| compound | symmetry | system | method | cell volume per atom [Å^3/atom] | measured |
|---|---|---|---|---|---|
| CsRb3Pt2Bi4 | Amm2 | - | r²SCAN | 38.9 | - |
| Cd5Al6O14 | Cmc21 | - | r²SCAN | 12.4 | - |
| V2Ta Laves phase | Fd-3m | (111) plane strained biaxially by +0.8% | PBEsol | 14.7 | unstrained V2Ta (Fd-3m): volume = 15.29 Å³/atom (diffraction) |
| SnRb2Cl2Br4 | C2/m | - | PBEsol | 32.0 | - |
| chalcopyrite NaPN2 | I-42d | - | r²SCAN | 10.8 | volume = 10.78 Å³/atom (diffraction) |
| GaFe6Ge | P4/mmm | - | TM | 11.7 | - |
| ErFeO3 orthoferrite | - | - | PBEsol | 10.8 | volume = 11.15 Å³/atom (diffraction) |
| nickel monosilicide | Pmmn | - | r²SCAN | 11.3 | NiSi (Pnma): volume = 12.15 Å³/atom (diffraction) |
| Pb2NaKBr6 | R3 | - | PBEsol | 35.2 | - |
| Al3PtY4 | Pmm2 | (010) plane strained biaxially by -3% | PBEsol | 22.5 | - |
| chalcopyrite zinc tin phosphide | - | (001) plane strained biaxially by -1% | PBEsol+D3(BJ) | 21.4 | - |
| PdHfS2 | P21/m | - | r²SCAN | 18.8 | - |
| Sr2PtPdPb4 | Amm2 | - | PET-MAD-S 1.6 (machine-learned potential) | 27.1 | - |
| Ca3YPt4 | I4/mmm | -1.5% uniaxial strain along [001] | r²SCAN+D3(BJ) | 20.3 | - |
| AgAsO3 | C2/m | - | HISS | 12.0 | AgAsO3 (Pca21): volume = 13.57 Å³/atom (diffraction) |
| CrCa6N5 | P63/mcm | - | r²SCAN | 17.1 | - |
| Y2Ce3LaN6 | C2/m | - | r²SCAN | 16.1 | - |
| Ba5InI4 | I4/m | - | r²SCAN | 45.2 | - |
| Cu2HfY3 | P4/mmm | - | r²SCAN | 22.8 | - |
| V3O4F | Cc | - | r²SCAN+U | 10.7 | - |
| Sr10Si10O | Immm | - | r²SCAN | 26.5 | - |
| BiAlTeCl4 | I-4 | - | r²SCAN+rVV10 | 30.5 | volume = 30.81 Å³/atom (diffraction) |
| Rh3Ni3Hf2 | Pmmm | - | r²SCAN | 13.9 | - |
| tantalum dioxide | I41/a | - | r²SCAN | 11.7 | volume = 11.31 Å³/atom (diffraction) |
| Zr4AlC3 | P63/mmc | - | r²SCAN | 15.3 | - |
| HfSn2SiO6 | R3 | - | r²SCAN+rVV10 | 15.1 | - |
| strontium orthotellurate | R-3 | - | r²SCAN | 16.2 | Sr3TeO6 (P-1): volume = 14.36 Å³/atom (296 K, diffraction) |
| LiSi2P3 | Cc | - | r²SCAN+rVV10 | 18.7 | - |
| Ag5CdHf6 | Cmm2 | - | HSE06 | 19.9 | - |
| SrHf3N4 | P63/mmc | - | r²SCAN | 12.8 | - |
| Al3B2Sb5 | I-4m2 | (001) plane strained biaxially by -1.5% | PET-MAD-S 1.6+D3(BJ) (machine-learned potential) | 23.8 | - |
| Mn | Fm-3m | at 10 GPa | MS1 | 10.0 | Mn (I-43m) at ambient pressure: volume = 12.21 Å³/atom (298 K, diffraction) |